r2SCAN+rVV10 predicts that silicon ditelluride in I-42d has a V/N of 33.2 Å³ per atom.
r2SCAN meta-GGA gives TiIrCu in Cmcm a V/N of 14.5 Å³ per atom.
r2SCAN meta-GGA predicts that strontium magnesium tungstate in Fm-3m has a V/N of 12.4 Å³ per atom.
r2SCAN meta-GGA gives MnAuSi2 in Pmm2 a V/N of 15.8 Å³ per atom.
HSE06 hybrid DFT gives ordered Ga0.6Al0.4As0.2Sb0.8 in R3m (-1.6% axial strain in the [0001] direction) a V/N of 27.7 Å³ per atom.
rVV10 gives Nb4Se3S5 in Cm (Cm order with 50% unlike pairs) a V/N of 21.1 Å³ per atom.
WC gives InN in F-43m (+1% uniaxial strain along [110]) a V/N of 15.9 Å³ per atom. When unstrained InN (P63mc) is measured, the volume is 15.39 Å³/atom (diffraction).
r2SCANh gives CdUO4 in Cmmm a V/N of 14.1 Å³ per atom. In the lab, it shows a volume of 14.09 Å³/atom (diffraction).